How well do first-principles methods describe UOTe (P4/nmm)?

Band gap
- calculated, r2SCAN+rVV10: 0.00 eV
- calculated, r2SCAN: 0.00 eV
- calculated, HSE06: 0.00 eV
- calculated, PBE: 0.00 eV
- lab: 0 eV (a metal, no gap)

Lattice constant a
- calculated, PBEsol: 3.939 Å
- lab: 4.012 Å (PbFCl type)
- lab: 4 Å (PbFCl type)

Lattice constant c
- calculated, PBEsol: 7.391 Å
- lab: 7.501 Å (PbFCl type)
- lab: 7.49 Å (PbFCl type)
- lab: 7.491 Å (PbFCl type)

Density
- calculated, PBEsol: 11.08 g/cm³
- calculated, r2SCAN: 10.19 g/cm³
- calculated, HSE06: 10.54 g/cm³
- calculated, PBE: 9.47 g/cm³
- calculated, r2SCAN+rVV10: 10.44 g/cm³
- lab: 10.55 g/cm³ (tetragonal)

Volume
- calculated, r2SCAN+rVV10: 20.23 Å³/atom
- calculated, HSE06: 20.04 Å³/atom
- calculated, r2SCAN: 20.72 Å³/atom
- calculated, PBE: 22.3 Å³/atom
- calculated, SevenNet-l3i5 (machine-learned potential): 20.24 Å³/atom
- calculated, PBEsol: 19.06 Å³/atom
- lab: 20.12 Å³/atom (diffraction)